Simulation summary

Compound & Space group & System & Theory & Remark & Result & experimental value \\
\hline
BaSi2 & P4332 & - & DFT-r2SCAN & - & formation energy -0.43 eV per atom & BaSi2 (Pnma): formation enthalpy -140 kJ/mol, or -0.484 eV/atom (powder, Knudsen effusion vapour pressures) \\
Sc$_{2}$InB$_{2}$ & Cmmm & - & DFT-r2SCAN & - & volume 14.6 Å³ per atom & - \\
Bi$_{2}$MgS$_{4}$ & Fd$\bar{3}$m & - & r2SCAN+rVV10 shifted to the HSE06 gap & - & refractive index at long wavelengths 2.89; electronic permittivity 8.33; refractive index at 589 nm 3.20; onset of direct absorption at 1 per μm 2.88 eV; theoretical onset above band gap 0.60 eV; onset of direct absorption at 10 per μm 3.12 eV & - \\
TiIn$_{3}$ & I4/mmm & - & DFT-r2SCAN & - & density of states within about 0.2 eV of the Fermi level 0.486 states/eV per atom; mean Fermi velocity 4.762 10⁵ m/s & - \\
InAl$_{2}$P$_{3}$ & Cc & missing In atom (v$_{\mathrm{In}}$) & r2SCAN with HSE06 band edges & further charges may be stable & unpaired electrons (charge +1) 0.00; unpaired electrons (charge -2) 1; unpaired electrons (charge -3) 0.00 & - \\
GaVF$_{4}$ & C2/c & - & DFT-HSE06 & - & sizes of the largest moments within atomic spheres (V) 1.55 μB & - \\
La$_{2}$Pt$_{4}$Sn$_{3}$Sb & P$\bar{4}$m2 & - & DFT-r2SCAN & - & electrons per atom (filled shells, Sb 5p) 3.3; band centre from the Fermi level (filled shells, Sb 5p) -4.24 eV & - \\
barium rhodate & P6$_{3}$/mmc & - & DFT-r2SCAN & elastically unstable & elastic constant (C11) 142 GPa; elastic constant (C12) 69.8 GPa; elastic constant (C13) 42.8 GPa; elastic constant (C33) 232 GPa; elastic constant (C44) -2.3 GPa & - \\
lithium niobate-type magnesium metatitanate & - & -0.5% axial strain in the [0001] direction & PET-OMAD-S (machine-learned potential) & - & volume 10.1 Å³ per atom & unstrained MgTiO3 (R-3): volume 10.26 Å³/atom (diffraction) \\
Ba$_{4}$PbBr$_{10}$ & Immm & - & r2SCAN+rVV10 shifted to the HSE06 gap & - & refractive index at long wavelengths 1.89; electronic permittivity 3.57; refractive index at 589 nm 1.94; birefringence at long wavelengths 0.001; birefringence at 589 nm 0.000; Abbe number 24 & - \\
CuMgScSe$_{3}$ & Cmcm & - & DFT-r2SCAN & - & quadrupole coupling size (Mg) 2.95 MHz; highest NQR line (Mg) 0.816 MHz; field gradient Vzz (Sc) 1.95 ×10²¹ V/m²; field gradient's asymmetry (Sc) 0.04; quadrupole coupling size (Sc) 10.4 MHz; highest NQR line (Sc) 2.22 MHz & - \\
Zn$_{2}$Ti$_{3}$O$_{8}$ & P4$_{3}$32 & Zn-on-Ti antisite defect (Zn$_{\mathrm{Ti}}$) & DD-RSH-CAM & further charges may be stable & transition level above valence band (0/-1) 1.57 eV; transition level below conduction band (0/-1) 4.24 eV; transition level above valence band (-1/-2) 1.70 eV; transition level below conduction band (-1/-2) 4.11 eV & - \\
Tl2Ni3F8 & C2/m & - & r2SCAN+U & - & shear modulus 13 GPa; Young's modulus 35 GPa & - \\
TlBiP2Se6 & P21/c & - & r2SCAN+rVV10 & - & electron mass (along c) 0.39 m_e; electron mass (along b) 1.0 m_e; electron mass (normal to the bc plane) 5.7 m_e & - \\
HgAs & R$\bar{3}$m & - & r2SCAN+rVV10 shifted to the HSE06 gap & - & refractive index at 589 nm (across c) 4.24; refractive index at 589 nm (along c) 4.17 & - \\
MgFeAlO$_{4}$ & P4$_{1}$22 & - & r2SCAN+U & - & gap slope with pressure 6.8 meV/GPa; theoretical gap slope with log volume -1.35 eV; theoretical least direct gap slope with log volume -1.37 eV; log moment slope with log volume 0.03; hydrostatic bulk modulus 198 GPa & - \\